{"compound": "Na₂SnTeO₆", "space_group": "R3", "method": "PBEsol", "compression modulus [GPa]": 74}
{"compound": "brucite Mg(OH)₂", "space_group": "P3̄m1", "method": "BLYP", "compression modulus [GPa]": 29, "experimental value": "bulk modulus 39.6 GPa (brucite (CdI2-type, trigonal), 300 K, synchrotron powder X-ray diffraction under pressure)"}
{"compound": "CaFe₂B₆", "space_group": "Immm", "method": "r2SCAN", "compression modulus [GPa]": 203}
{"compound": "AgCd₂InS₄", "space_group": "Cm", "method": "r2SCAN+rVV10", "compression modulus [GPa]": 59}
{"compound": "AgCu₅", "space_group": "Cmmm", "method": "PET-OMat-S (machine-learned potential)", "compression modulus [GPa]": 132}
{"compound": "Ba2Mg16Al", "space_group": "R3m", "method": "r2SCAN", "compression modulus [GPa]": 33}
{"compound": "Sr₂Cu", "space_group": "I4/mcm", "method": "PBEsol", "compression modulus [GPa]": 23}
{"compound": "Hg5Cd5Te2S8", "space_group": "P21", "method": "r2SCAN", "compression modulus [GPa]": 54}
{"compound": "Y4PtAsSe2", "space_group": "P2/m", "method": "r2SCAN", "compression modulus [GPa]": 76}
{"compound": "La₂GeI₂", "space_group": "P3̄m1", "method": "r2SCAN+rVV10", "compression modulus [GPa]": 24}
{"compound": "TcPdAl₂", "space_group": "P4/mmm", "method": "r2SCAN", "compression modulus [GPa]": 193}
{"compound": "Zr₂Ag₃Al₂", "space_group": "Cmmm", "method": "r2SCAN", "compression modulus [GPa]": 104}
{"compound": "ZnMo2O7", "space_group": "P21", "method": "r2SCAN", "compression modulus [GPa]": 15}
{"compound": "Pb₂CaMoO₆", "space_group": "C2/m", "method": "SevenNet-0+D3(BJ) (machine-learned potential)", "compression modulus [GPa]": 100}
{"compound": "CuSiAsTe", "space_group": "R3m", "method": "PET-OMat-S (machine-learned potential)", "compression modulus [GPa]": 59}
{"compound": "Ba₃Cr(BO₃)₃", "space_group": "R3̄", "method": "r2SCAN+U", "compression modulus [GPa]": 95}